Computed values

When Ba5In4S7Te4 (space group Imm2, no. 44) is calculated with HSEsol, the mean atomic volume is 30.9 Å^3/atom. As measured, it has a volume of 31.43 Å³/atom (293 K, diffraction).